First-principles data

- CdCuAgGeSe4 [I-4], F_Se: r2SCAN+rVV10 with HSE06 band edges transition level above valence band (+1/-1) 0.67 eV, transition level below conduction band (+1/-1) 0.15 eV
- Ni5SrP3 [Cmcm]: r²SCAN mean Bader charge (Sr) 1.39 e, mean Bader charge (Ni) 0.09 e, mean Bader charge (P) -0.61 e
- rhombohedral TiBaO3: r²SCAN electronic permittivity 5.25, ionic permittivity 33.6, refractive index 2.29, birefringence 0.109, reflectance below the gap 0.154, electronic polarisability 9.12 Å³ per formula unit; vs lab value: TiBaO3 (P4mm): electronic permittivity 5.8 (from n squared), size of the birefringence 0.097 (single crystal, at 450 nm); TiBaO3 (perovskite): refractive index 2.4 (single crystal, n0)
- PdMgCsCl6 [C2]: r2SCAN+rVV10 site moments (Pd) 0.54 μB
- HoAs [Fm-3m]: r²SCAN volume 24.1 Å³/atom; vs lab value: volume 24.00 Å³/atom (diffraction)
- LiHfPtIn [F-43m]: HSE calculated band gap 1.40 eV
- PuNpLi2S4 [P2/m]: r²SCAN sizes of spin moments (with spin-orbit coupling, Np) 3.44 μB, sizes of spin moments (with spin-orbit coupling, Pu) 4.59 μB, net spin moment (with spin-orbit coupling) 8.71 μB per formula unit
- D8m V5Si3, dilute solid solution of iron: r²SCAN (remark: it replaces V; with a chemical potential of -0.82 eV for the replaced atom) heat of solution from its element -0.11 eV